Q: What does strained cells' levels (r²SCAN, without spin-orbit coupling) give for ordered InSe0.75S0.25 (space group P6_3mc)?
A: The electron DP constant is 3.7 eV.

Q: What does r²SCAN + SOC give for holes in the valence band of AgZn3InS5 (space group P1)?
A: The Seebeck coefficient (1e+18 cm⁻³ doping, 900 K) is 723 uV/K, the Seebeck coefficient (1e+19 cm⁻³ doping, 900 K) is 525 uV/K, the Seebeck coefficient (1e+20 cm⁻³ doping, 900 K) is 329 uV/K and the Seebeck coefficient (1e+21 cm⁻³ doping, 900 K) is 145 uV/K.

Q: What does r²SCAN0 give for fluorite CeO2?
A: The modulus of elasticity in shear (isotropic) is 87.8 GPa, the tensile modulus (isotropic) is 232 GPa, the ν (polycrystalline) is 0.323, the single-crystal elastic constant C11 is 420 GPa, the single-crystal elastic constant C12 is 118 GPa and the single-crystal elastic constant C13 is 118 GPa.
Measurements on CeO2 (Fm-3m) find a shear modulus of 82.7 GPa (cubic fluorite, ceramic, ultrasonic shear sound speed and XRD density), a Young's modulus of 215 GPa (polycrystal, nanoindentation), a Poisson's ratio of 0.3 (fluorite), a C11 of 403 GPa (Brillouin scattering) and a C12 of 105 GPa (Brillouin scattering).

Task: estimate the HSE result for Hg2Zn2S3Te (space group Pm).
Answer: theoretical widest DOS gap near the Fermi level EF 0.206 eV and theoretical energy gap between occupied and unoccupied states 0.206 eV

Q: What does r²SCAN give for Cu2Au2Ge (space group C2/m)?
A: The 400–700 nm absorption cross section per volume of a sphere in water in the small-particle limit is 17 μm²/μm³ and the 700–1350 nm absorption cross section per volume of a sphere in water in the small-particle limit is 3.8 μm²/μm³.

Task: estimate the r²SCAN+rVV10 result for monolayer antimonene on Hf(0001).
Answer: unrelaxed W_sep 1.683 J/m2, interlayer distance 2.589 Å, work function Φ of the contact 4.540 eV and sheet-induced vacuum level shift -0.262 eV

Q: What does r²SCAN+U shifted to the HSE06 gap give for Cs2UBr2F4 (space group Immm)?
A: The a-axis refractive index at 589 nm is 1.59, the b-axis refractive index at 589 nm is 1.58 and the refractive index along the c axis at 589 nm is 1.64.

Task: estimate the SevenNet-0 (machine-learned potential) result for Y2ZrO5 (space group Cmcm) (remark: without LO-TO splitting).
Answer: highest phonon wavenumber at q = 0 (without LO–TO splitting) 675 1/cm